Computed values

As measured, KO3Ta (Pm-3m) has a volume of 12.69 Å³/atom (298 K, diffraction). According to PET-OMat-S (machine-learned potential), cubic KO3Ta has a V/N of 13 Å3/atom.
At the r2SCAN level, HRu2 (space group P-31m) shows a net magnetization of 0.0 μB per atom.
In the lab, HgTe (zinc blende, F-43m) shows a highest zone-centre phonon of 116 cm⁻¹ (film, 1.5 K, resonant Raman scattering). At the PBEsol level, HgTe (space group F-43m) (at 8 GPa) (remark: without LO-TO splitting) shows a top zone-centre optical mode of 146 cm⁻¹.
According to r2SCAN+rVV10, Cl3H20N3Si4 (space group P2) has a V/N of 11 Å3/atom.
At the PBEsol level, TiNbN2 (space group P-6m2) shows a V/N of 10 Å3/atom.
At the r2SCAN, from the optical spectrum level, As2BaCu4 (space group R-3m) shows a Drude plasma frequency of 2.90 eV.
According to GFN1-xTB (tight binding), CuAu-ordered Ga2AsP (space group P-4m2) has a bulk modulus B of 63 GPa.
In the lab, BF4Li (P3121) shows a volume of 12.67 Å³/atom (200 K, diffraction). According to PBE0, BF4Li (space group I4_1/amd) has a V/N of 10 Å3/atom.